First-principles data

TiO2-II (space group Pbcn); RS-DDH; calculated largest spacing between adjacent energy levels near the Fermi level 4.158 eV; calculated gap between the highest occupied and lowest unoccupied levels 4.158 eV [observed: TiO2 (Pbcn): band gap 3.18 eV (powder, nanostructure, valence-loss EELS and UV-VIS diffuse reflectance)]
TlF (space group Cmcm); HSE06; mean intralayer hole effective mass with the HSE06 hybrid functional 0.74 m₀
Sr2GaSiP (space group P21/m); PBEsol; ΔH_f -0.65 eV per atom
La2CrO6 (space group C2/c); r2SCAN; E_hull 0.0 meV/atom; E_coh 6.19 eV per atom; D_calc 5.51 g/cm3
MgCd7S8 (space group P3m1); PET-OMat-S (machine-learned potential); cell volume per atom 25.8 Å³/atom
MgNi6Ga8 (space group R-3), neutral antisite nickel on the gallium sublattice (11-fold site), 30-site supercell, all Δμ = 0 relative to the elemental phases; LDA (remark: doubtful: it includes the strain energy of another functional's geometry); energy of formation 1.23 eV
Y4PSeS2 (space group P2/m); r2SCAN; bare Drude plasma energy 4.65 eV; minimum principal-axis bare plasma energy ħω_p,min 3.91 eV; first (lowest) plasmon energy 2.34 eV; transparency window width above the plasmon energy 0.00 eV; −ε_1/ε_2 at 633 nm 1.5; solar absorptance at zero transmittance 40 %
Ba2AlSnS5 (space group Cmc21); HSE06; maximum absolute local magnetic moment on Sn (atomic-sphere integration) 0.17 Bohr magnetons; maximum absolute local magnetic moment on S (atomic-sphere integration) 0.16 Bohr magnetons
PdAg3Au2 (space group P6/mmm); r2SCAN; ε_2 at 0.5 eV excluding the intraband (Drude) term 47; ε_2 at 0.75 eV excluding the intraband (Drude) term 28; ε_2 at 1 eV excluding the intraband (Drude) term 22; ε_2 at 1.25 eV excluding the intraband (Drude) term 18; ε_2 at 1.5 eV excluding the intraband (Drude) term 15; ε_2 at 2 eV excluding the intraband (Drude) term 12
AuGaTeSe (space group I212121); r2SCAN; ΔH_f -0.31 eV per atom
CsCe2US8 (space group P-1); r2SCAN+rVV10; magnetic moment 0.00 μB/atom
Ta5Ni4P4 (space group I4/m); r2SCAN; bare Drude plasma energy 2.54 eV; minimum principal-axis bare plasma energy ħω_p,min 2.45 eV; first (lowest) plasmon energy 22.62 eV; solar absorptance at zero transmittance 45 %; T_vis of a 10 nm film 22 %; energy width ΔE of the hyperbolic window 0.00 eV